Task: estimate the r2SCAN+rVV10 result for RhCaBa2 (Immm).
Answer: elastic constant (C44) 7.8 GPa, elastic constant (C55) 8.3 GPa and elastic constant (C66) 13.2 GPa

Task: estimate the an estimate of Ce³⁺'s light (PBEsol ΔSCF and a learned potential's force constants, scaled to measurement) result for Ca3GeSi2O9 (P-1).
Answer: estimated energy of Ce³⁺'s 5d-4f emission 3.39 eV

Task: estimate the HSE06 result for Ni8Fe3Mn (Fmmm).
Answer: calculated band gap 0.00 eV

Task: estimate the HSE06 result for ZnCuP4O12 (C2/c).
Answer: electronic permittivity 2.69, refractive index 1.64, birefringence 0.040, reflectance below the gap 0.059 and electronic polarisability 18.1 Å³ per formula unit

Task: estimate the r2SCAN+rVV10 result for Sr2CdAs2 (Cmc21) (at 300 K).
Answer: lattice thermal conductivity within one 100 nm grain (a) 1.9 W/(m K), lattice thermal conductivity within one 100 nm grain (b) 0.95 W/(m K) and lattice thermal conductivity within one 100 nm grain (c) 1.3 W/(m K)

Task: estimate the r2SCAN+rVV10 and r2SCAN result for TmCsS2 (R-3m).
Answer: strongest infrared line 177 cm-1, strongest infrared line's intensity 1063 km/mol, total infrared intensity 1393 km/mol and highest polar longitudinal frequency 298 cm-1

Task: estimate the r2SCAN+D3(BJ) result for CB4Cl6O (R3m) (at 1 GPa).
Answer: mean electron effective mass 2.88 m_e

Task: estimate the HSE06 result for In2Au3 (P-3m1) (+1.6% biaxial strain in the (10-10) plane, other dimensions held).
Answer: calculated band gap 0.00 eV

Q: What does r2SCAN+rVV10 give for Au3SrBa7 (Cm)?
A: The log moment slope with log volume is -1.48.

Q: What does r²SCAN give for KSrReH9 (Pnma)?
A: The states at the Fermi level is 0.12 per eV per atom.

Task: estimate the r²SCAN result for ZnPdSc (Pnma).
Answer: shear modulus 34 GPa and Young's modulus 93 GPa

Task: estimate the r²SCAN result for Ga2RuLa2 (C2/m).
Answer: elastic constant (C44) 37.0 GPa, elastic constant (C55) 22.2 GPa, elastic constant (C66) 22.5 GPa, elastic constant (C15) -4.7 GPa, elastic constant (C25) 1.9 GPa and elastic constant (C35) 16.3 GPa

Task: estimate the r²SCAN result for Ni6GaSi (P4/mmm).
Answer: colour CIELAB (L*) 86, colour CIELAB (a*) -2, colour CIELAB (b*) 4 and colour CIELAB (C*) 4

Task: estimate the PET-OMat-S (machine-learned potential) result for BAl2PAs2 (Immm).
Answer: lowest optical phonon at the zone centre (negative if imaginary) -491.7 cm⁻¹

Task: estimate the HSE06 result for a neutral O interstitial defect (O_i) in Zn4CuMg5 (P4/mmm) (40-atom cell, from the pure elements) (remark: doubtful: it includes the strain energy of another functional's geometry).
Answer: formation energy -2.99 eV

Task: estimate the r²SCAN result for TaInCa2O6 (C2/m).
Answer: elastic constant (C11) 282 GPa, elastic constant (C12) 90.5 GPa, elastic constant (C13) 127 GPa, elastic constant (C22) 276 GPa, elastic constant (C23) 121 GPa and elastic constant (C33) 287 GPa